TASK predicts that BaSn2Te3 [P-3m1] has a calculated band gap of 1.43 eV.
MS2 predicts that trigonal SrGaSiH [P3m1] (+2.4% biaxial strain in the (10-10) plane) has a calculated band gap of 0.64 eV.
WC gives palmierite-type Ba3Nb2O8 [R-3m] a calculated band gap of 4.47 eV.
DFT (PBEsol) predicts that rhombohedral ZnBiAsSe [R3m] (remark: doubtful: the gap is so narrow that the bands may be crossed or inverted) has a calculated band gap of 0.06 eV.
HSE06 hybrid DFT gives rhombohedral Fe3V2Sb(PO4)6 [R3] a calculated band gap of 1.71 eV.
HSE06 hybrid DFT gives hexagonal UIr3B2 [P6/mmm] a calculated band gap of 0.00 eV. Experiment gives UIr3B2 (phase not stated) a band gap of 0 eV (a metal, no gap).
r2SCAN meta-GGA gives Sc4SiPTe2 [P2/m] a calculated band gap of 0.00 eV.
r2SCAN meta-GGA predicts that cubic Pb2Mn3O8 [P2_13] has a calculated band gap of 1.89 eV.
RS-DDH predicts that tetragonal Cs2TaSI5 [I4mm] has a calculated band gap of 2.70 eV.
r2SCAN+rVV10 gives Cs4La3PuS8 [R-3m] a calculated band gap of 0.95 eV.
PBEsol+DMFT gives rhombohedral Co3NiS6 [R-3] a calculated band gap of 0.00 eV.
PBEsol+DMFT predicts that hexagonal RbTiBr3 [P6_3/mmc] (-2.4% biaxial strain in the (11-20) plane) has a calculated band gap of 0.00 eV.
HSE06 hybrid DFT gives Cs3Ag2Cl3IBr [I-4m2] a calculated band gap of 2.83 eV.
r2SCAN meta-GGA predicts that orthorhombic SrNiZr2N4 [Cmcm] has a calculated band gap of 0.00 eV.
r2SCAN+U predicts that V2O3 [P1] has a calculated band gap of 1.04 eV. As measured, V2O3 (phase not stated) has a band gap of 0.66 eV (70 K).
r2SCAN meta-GGA predicts that orthorhombic CaCu2GaGe [Imm2] has a calculated band gap of 0.00 eV.
DFT (PBEsol) predicts that rhombohedral In4GaP2Sb3 [R3m] (+1.6% biaxial strain in the (0001) plane) has a calculated band gap of 0.00 eV.
HSE06 hybrid DFT predicts that Zn2PS4 [I-42m] (on the lattice of Cu2PS4) has a calculated band gap of 0.00 eV.
HSE06 hybrid DFT gives monoclinic C12H10O2PbS2 [P2_1/c] a calculated band gap of 1.88 eV.
HSE06 hybrid DFT gives rhombohedral MgReF6 [R-3] a calculated band gap of 4.13 eV.
HSE06 hybrid DFT gives tetragonal Rb2CdBr4 [I4/mmm] (on the lattice of Rb2CrBr4) a calculated band gap of 3.64 eV.
HSE12 predicts that trigonal Sc3As2S [P-3m1] (+3.6% biaxial strain in the (0001) plane) has a calculated band gap of 0.00 eV.
HSE06 hybrid DFT gives cubic Ba4Pa3VO12 [Im-3m] a calculated band gap of 0.16 eV.
r2SCANh gives monoclinic KInSe2 [C2/c] a calculated band gap of 2.64 eV. Experimentally, KInSe2 (C2/c) has an optical gap of 2.71 eV (at an unstated temperature, from a Tauc plot of absorption, on a film).
HISS gives orthorhombic Nb8Rh [Fmmm] a calculated band gap of 0.00 eV.
r2SCAN meta-GGA predicts that hexagonal MoRuP2 [P6_3/mmc] has a calculated band gap of 0.00 eV.
HISS+SOC gives AgAuAlGaSe4 [I-4] a calculated band gap of 1.66 eV.
r2SCAN+U gives triclinic Ta2V4O9 [P-1] a calculated band gap of 1.09 eV.
r2SCAN meta-GGA predicts that CsMo2O6 [Cmmm] has a calculated band gap of 0.00 eV.
HSE06 hybrid DFT predicts that hexagonal PrTbH2Br4 [P-6m2] (remark: 4f levels left out) has a calculated band gap of 4.42 eV.
r2SCAN meta-GGA gives monoclinic Sr2Rh2Al3 [C2/m] a calculated band gap of 0.00 eV.
WC predicts that tetragonal BaMgBi2 [I4/mmm] has a calculated band gap of 0.00 eV.